Computed values

With r2SCAN+rVV10 with HSE06 band edges, we obtain for the W₀.₅Mo₀.₅S₂/PtTeS vdW heterojunction a band offset CBM(Mo₀.₅W₀.₅S₂) − CBM(PtTeS) of 1.19 eV.

Calculations on MnMgBaTe₃ (space group No. 63) (at 300 K) with r2SCAN+rVV10 yield a median group velocity vg of the heat carriers in the direction of maximum thermal conductivity of 1.3 km/s and a median phonon lifetime (heat-carrying modes, κ_max direction) of 6.0 ps.

Calculations on Al₅RhY (space group No. 123) with r²SCAN yield an average interband contribution to Im(ε) in the 800–2500 nm range of 20.

Calculations on holes in the valence band of Sc₂YN₃ (space group No. 164) with HSE06 + SOC yield a Seebeck coefficient at 300 K and a carrier concentration of 1e+18 cm⁻³ of 460 uV/K, a Seebeck coefficient at 300 K and a carrier concentration of 1e+19 cm⁻³ of 274 uV/K, a Seebeck coefficient at 300 K and a carrier concentration of 1e+20 cm⁻³ of 128 uV/K and a Seebeck coefficient at 300 K and a carrier concentration of 1e+21 cm⁻³ of 37 uV/K.

In experiments on SnFe3 (P63/mmc), the saturation moment per atom is 1.7 μB (single crystal, 2 K, SQUID magnetometry). Calculations on SnFe₃ (space group No. 223) with r²SCAN yield a total magnetic moment per atom of 2.03 μB/atom.

Calculations on NiVSrAs₂ (space group No. 119) with PBEsol+SOC yield a density of states N(E) averaged over approximately EF ± 0.2 eV of 0.497 states/eV per atom, a largest local magnetic moment (spin contribution) of 1.081 μB and a largest single-atom μ_orb (magnitude) of 0.008 μB.

Calculations on Zn₃Pd₁₂Ta (space group No. 123) with r²SCAN yield a real permittivity ε′ at 633 nm of -8.4 and a dielectric loss factor ε″ at 633 nm wavelength of 32.

With r²SCAN, we obtain for In2GaP3 (space group Immm) a ρ_calc of 5.582 g/cm3, an average nearest-neighbour interatomic distance of 2.644 Å, a length of lattice vector a of 3.783 Å, a unit cell dimension b of 5.403 Å, a lattice constant c of 11.42 Å and an average of the 6 shortest interatomic distances from the P site of 2.691 Å.

Calculations on Tl2TeF (space group C2/m) with r2SCAN+rVV10 yield an enthalpy of formation of -1.02 eV atom⁻¹.

With HSE, we obtain for Nb2PdS4 (space group C2/m) a density of states N(E) averaged over approximately EF ± 0.2 eV of 0.235 states/eV per atom.

With r2SCAN+rVV10 with HSE06 band edges, we obtain for Ru(0001) on HfO2(101) (tetragonal zirconia structure) an Ec − EF at the interface of 2.39 eV.

With r2SCAN with HSE06 band edges, we obtain for Ho on Zn's site in Mg3ZnO4 (space group Pm-3m) (remark: further charges may be stable; 4f levels left out) a (+1/0) level relative to the valence band maximum of 4.17 eV and a (+1/0) level's depth below the conduction band minimum of 0.03 eV.

Calculations on amorphous B₀.₅N₀.₅:H (10 at.% H, density 3.070 g/cm³) with r2SCAN+rVV10 (remark: a learned potential made the glass; the glass is under strong stress; this method failed its lab check; its conductivities tend to be low) yield a κAF at 100 K of 0.480 W/(m·K), a κAF at 150 K of 0.923 W/(m·K), a κAF at 200 K of 1.38 W/(m·K), a κAF at 250 K of 1.81 W/(m·K), a κAF at 400 K of 2.73 W/(m·K) and a κAF at 500 K of 3.10 W/(m·K).

With HSE06 + SOC, we obtain for conduction electrons in 1T-TiSe₂ a (S²σ/τ)_max at T = 300 K of 12 ×10¹⁰ W/(m K² s), a (S²σ/τ)_max at T = 600 K of 36 ×10¹⁰ W/(m K² s) and a (S²σ/τ)_max at T = 900 K of 51 ×10¹⁰ W/(m K² s).

With r2SCAN+rVV10, we obtain for UGaI₄ (space group No. 12) an average electron effective mass of 0.91 m₀.

Calculations on Ag2Zn2F7 (space group Fd-3m) with r²SCAN (remark: metallic, and in good metals electrons carry most of the heat) yield a bulk-to-shear modulus ratio of 4.07, a longitudinal wave speed cL of 4.83 km/s, a S-wave velocity VS of 2.08 km/s, a mean sound velocity vm of 2.35 km/s, a Debye characteristic temperature of 300 K and a κph,min of 0.92 W/(m·K).

With HSE, we obtain for Ag₂RaSiS₄ (space group No. 23) a computed smallest direct gap of 2.43 eV, a computed band gap including spin-orbit coupling of 2.02 eV and a computed minimum vertical band gap in the presence of SOC of 2.43 eV.

With SevenNet-0 (machine-learned potential), we obtain for Ta3Pd2 (space group I4/mmm) (-2% biaxial strain in the (001) plane) a min. optical phonon freq. at Γ (imag. as negative) of 76.43 cm⁻¹.

With GGA-PBEsol, we obtain for MnSr₂O₃ (space group No. 15) (remark: not the ground state) a largest local magnetic moment (spin contribution) of 4.099 μB.

Calculations on Pt₉FeTi₂ (space group No. 123) with optPBE-vdW (remark: not the ground state) yield a total magnetic moment per atom of 0.40 μB/atom.

With r²SCAN, we obtain for Sr₂TiO₉As₂ (space group No. 9) a spontaneous polarization of 12.6 μC/cm², an upper bound on the polarization switching barrier of 2.8 meV per atom, a polar double-well depth (upper bound) of 2.8 meV per atom, an intrinsic coercive field Ec (upper bound) of 4.2 MV/cm and an E_nonpolar − E_polar of 2.8 meV per atom.

Calculations on AlCuNi₂ (space group No. 225) with r²SCAN yield a V/N of 11.3 Å^3/atom.

With r2SCAN+rVV10, we obtain for Mn4CN (space group Fdd2) a density of states N(E) averaged over approximately EF ± 0.4 eV of 0.428 states/eV per atom, a spin polarisation near the Fermi level of -20.33 %, a largest local magnetic moment (spin contribution) of 2.604 μB and an excess enthalpy over a mechanical mixture of Pnnm Mn₂N and Pnnm Mn₂C of -7.559 meV per atom.

With r²SCAN, we obtain for amorphous Ni-Ta-Zr-P (24 at.% Ta, 14 at.% Zr and 11 at.% P, balance Ni) (remark: a learned potential made the glass; this method failed its lab check) a total thermal conductivity κ_tot at 100 K of 1.69 W/(m·K), a total thermal conductivity κ_tot at 150 K of 2.39 W/(m·K), a total thermal conductivity κ_tot at 200 K of 3.06 W/(m·K), a total thermal conductivity κ_tot at 250 K of 3.72 W/(m·K), a total thermal conductivity κ_tot at 400 K of 5.71 W/(m·K) and a total thermal conductivity κ_tot at 500 K of 7.04 W/(m·K).

With r2SCAN+rVV10, we obtain for MnCuTe₂ (space group No. 115) an unscreened plasma frequency of 3.58 eV, a Fermi velocity vF (rms) of 5.94 ×10⁵ m/s, an interconnect figure of merit ρλ of 24.2 ×10⁻¹⁶ Ω m², a min. plasma freq. of 3.26 eV, a maximum plasma frequency of 3.74 eV and a resistivity–mean free path product along the best axis of 22.1 ×10⁻¹⁶ Ω m².

Calculations on MgMn(SeO4)2 (space group I-4m2) with r2SCAN+U yield a m*_DOS (electrons) of 0.45 m₀, a Nc at 300 K of 7.6e+18 cm⁻³, an E(next same-spin CB) − E(lowest CB) of 1.22 eV, an effective hole mass of 6.9 m₀, a hole DOS mass mdh of 6.3 m₀ and an effective density of states for holes at T = 300 K of 4e+20 cm⁻³.

With r²SCAN, we obtain for Pt2WO5 (space group Pm) a V/N of 13.9 Å^3/atom.

Calculations on In₃Rh₂Ru (space group No. 139) (+0.75% biaxial strain in the (001) plane) with r²SCAN yield a V/N of 16.6 Å^3/atom.

Calculations on ZrTeSe₄ (space group No. 12) with r2SCAN+rVV10 yield a CB effective mass mn* within the layers of 0.17 m₀, a m*_DOS (electrons) of 0.25 m₀, a Nc at 300 K of 3.2e+18 cm⁻³, an energy difference between the first and second conduction bands of 0.23 eV, an effective hole mass of 0.22 m₀ and an in-plane hole effective mass of 0.17 m₀.

With HSE, we obtain for BeZnS₂ (space group No. 122) (temperature: 300) a lattice part of the thermal conductivity parallel to c at 300 K (Boltzmann transport theory, HSE06 hybrid DFT) of 20.92 W/(m·K) and an increase in lattice thermal conductivity on isotopic purification at 300 K (HSE06) of 5.0 %.

Calculations on NiMnS4 (space group C2/m) with r2SCAN+rVV10 yield a vibrational contribution to the free energy at 50 K of 46 meV per atom, a vibrational contribution to the free energy at 100 K of 44 meV per atom, a vibrational contribution to the free energy at 200 K of 33 meV per atom, a vibrational contribution to the free energy at 298 K of 12 meV per atom, a vibrational contribution to the free energy at 600 K of -91 meV per atom and a vibrational contribution to the free energy at 1000 K of -287 meV per atom.

Calculations on Sc4Rh2PtGa (space group R-3m) with r²SCAN yield a compression modulus of 131 GPa.